DFT results

## Mo3Rh2Co (P-6m2)
PBEsol+DMFT results
electronic heat capacity coefficient γ: 21.564 mJ/(mol K²)

## InP (indium(III) phosphide) (Cmc2_1)
DFT (r2SCAN) results
mean linear thermal expansion coefficient at 300 K: 4.190 10⁻⁶/K
mean Grüneisen parameter at 300 K: 0.588
heat capacity at constant pressure at 300 K: 45.24 J/(mol K)
entropy at 298.15 K: 63.72 J/(mol K)
experiment: InP (F-43m): linear thermal expansion coefficient = 4.6 10⁻⁶/K (300 K), Grüneisen parameter = 0.6 (high-temperature value, thermal expansion), standard entropy = 59.8 J/(mol K) (298 K); InP (cubic, F-43m): heat capacity = 45.44 J/(mol K)

## Ba6In5 (Immm)
DFT (r2SCAN) results
energy above hull: 51 meV/atom
cohesive energy: 2.69 eV/atom
states at Fermi level: 0.41 per eV per atom
unenhanced Sommerfeld coefficient: 10.6 mJ/(mol K²)
density: 5.01 g/cm³

## MoCo3 (P-6m2)
PBEsol+DMFT results
electronic heat capacity coefficient γ: 35.380 mJ/(mol K²)

## Sc3Te (Pnma)
DFT (r2SCAN) results
energy above hull: 50 meV/atom
cohesive energy: 4.24 eV/atom
states at Fermi level: 0.39 per eV per atom
unenhanced Sommerfeld coefficient: 3.64 mJ/(mol K²)
density: 4.49 g/cm³
formation energy with spin-orbit coupling: -0.642 eV/atom

## SrCaRu2P2 (Imma)
PBEsol+DMFT results
electronic heat capacity coefficient γ: 9.654 mJ/(mol K²)

## LiRh2In (Fm-3m)
PBEsol+DMFT results
electronic heat capacity coefficient γ: 5.772 mJ/(mol K²)

## La5GeSi2 (I4/mcm)
DFT (r2SCAN) results
energy above hull: 3 meV/atom
cohesive energy: 4.84 eV/atom
states at Fermi level: 0.64 per eV per atom
unenhanced Sommerfeld coefficient: 12.08 mJ/(mol K²)
density: 5.99 g/cm³

## La2GdSb3 (P-3m1)
r²SCAN+rVV10 results
energy above hull: 6 meV/atom
cohesive energy: 4.98 eV/atom
states at Fermi level: 0.09 per eV per atom
unenhanced Sommerfeld coefficient: 1.26 mJ/(mol K²)
density: 6.65 g/cm³
formation energy with spin-orbit coupling: -1.464 eV/atom

## VRuCuAu (Pmmm)
PBEsol+DMFT results
electronic heat capacity coefficient γ: 17.868 mJ/(mol K²)

## WTiSe3Te (P3m1)
PBEsol+DMFT results
electronic heat capacity coefficient γ: 5.934 mJ/(mol K²)

## LaYCo10 (Pmmm)
DFT (r2SCAN) results
energy above hull: 45 meV/atom
cohesive energy: 4.63 eV/atom
states at Fermi level: 0.67 per eV per atom
unenhanced Sommerfeld coefficient: 18.8 mJ/(mol K²)
density: 7.91 g/cm³

## Sb-substituted NiZn (2 of 10 Zn sites)
DFT (r2SCAN) results
remark: it fails the test of stability
volume change on forming from the elements: -12.6 %
heat of formation: -0.179 eV/atom
energy above competing phases: 0.075 eV/atom

## ZrCo6Sn6 (P6/mmm)
DFT (r2SCAN) results
energy above hull: 125 meV/atom
cohesive energy: 4.12 eV/atom
states at Fermi level: 0.34 per eV per atom
unenhanced Sommerfeld coefficient: 10.4 mJ/(mol K²)
density: 9.06 g/cm³
formation energy with spin-orbit coupling: 0.005 eV/atom

## AgCu2SbTe4 (I-42m)
r²SCAN+rVV10, harmonic results
top of the phonon spectrum by r2SCAN: 184 cm⁻¹
vibrational entropy at 298 K by r2SCAN: 357.6 J/(mol K)
most imaginary phonon (negative, or 0 if there is none) by r2SCAN: 0 cm⁻¹
root-mean-square displacement of Sb along one axis at 0 K by r2SCAN: 0.0405 Å
mean frequency of Sb's vibrations by r2SCAN: 124 cm⁻¹
mean force constant of Sb by r2SCAN: 135 N/m

## CuRhI6 (C2/m)
PBEsol+DMFT results
electronic heat capacity coefficient γ: 12.648 mJ/(mol K²)